Calculated properties

r2SCAN+rVV10 run on Ba8PtTe5 (space group R-3m) finished: total magnetic moment per atom = 0.00 μB/atom
AM05 run on Ti2Ni2BaO7 (space group I4/mmm, #139) (remark: not the ground state) finished: total magnetic moment per atom = 0.30 μB/atom
HSE06+D3 run on AlLuTeS2 (space group R-3m, #166) finished: total magnetic moment per atom = 0.00 μB/atom
r²SCAN run on Pb3Co8Mn4Si (space group R-3m, #166) finished: total magnetic moment per atom = 1.32 μB/atom
r²SCAN run on Cu3GeO5 (space group P2/c, #13) finished: total magnetic moment per atom = 0.00 μB/atom
HSE run on Sc6Cr2InS3 (space group C2/m) (remark: not the ground state) finished: total magnetic moment per atom = 0.68 μB/atom
r2SCAN+rVV10 run on Cu3WSe5 (space group P3) finished: total magnetic moment per atom = 0.00 μB/atom
GGA-PBE run on spinel CoCr2O4 (space group Fd-3m) finished: total magnetic moment per atom = 0.00 μB/atom; vs experimental value: saturation moment per atom = 0.0257 μB (spinel, 4 K)
HSE12 run on OsCsF6 (space group R-3m, #166) finished: total magnetic moment per atom = 0.38 μB/atom
r²SCAN run on Ge3WN6 (space group Pm, #6) finished: total magnetic moment per atom = 0.00 μB/atom
r²SCAN run on IrBaO3 (space group C2/c, #15) finished: total magnetic moment per atom = 0.20 μB/atom; vs experimental value: IrBaO3 (9-layer polytype, C2/m): saturation moment per atom = 0.006 μB (5 K, magnetisation)
r²SCAN run on Cu2Pt3Fe3 (space group Immm, #71) finished: total magnetic moment per atom = 1.30 μB/atom
r²SCAN run on FePt2Ge (space group Fmmm, #69) finished: total magnetic moment per atom = 0.00 μB/atom
r2SCAN+rVV10 run on CuBiOS (space group P4/nmm, #129) finished: total magnetic moment per atom = 0.00 μB/atom
HSE run on Ga4Y2Ba6O15 (space group P2/c, #13) finished: total magnetic moment per atom = 0.00 μB/atom
r²SCAN run on Al9AuPt8Ta8Hf (space group P31m, #157) finished: total magnetic moment per atom = 0.00 μB/atom
r2SCAN+rVV10 run on BiVTa2 (space group P21/m, #11) finished: total magnetic moment per atom = 0.01 μB/atom
r²SCAN run on B2 CaO finished: total magnetic moment per atom = 0.00 μB/atom
r²SCAN run on Fe2DyO6 (space group P-31m, #162) finished: total magnetic moment per atom = 0.00 μB/atom
AM05 run on Ag2Zn2FeHf (space group Imm2, #44), (1,1) superlattice finished: total magnetic moment per atom = 0.29 μB/atom
r²SCAN run on Zr2YN3 (space group I4/mmm, #139) finished: total magnetic moment per atom = 0.00 μB/atom
r²SCAN run on ZrPu3Ca4N8 (space group R-3m, #166) finished: total magnetic moment per atom = 0.75 μB/atom
HSE06+D3 run on RuCO3 (space group R-3c, #167) finished: total magnetic moment per atom = 0.00 μB/atom
r²SCAN run on LuTe2 (space group C2/m, #12) finished: total magnetic moment per atom = 0.00 μB/atom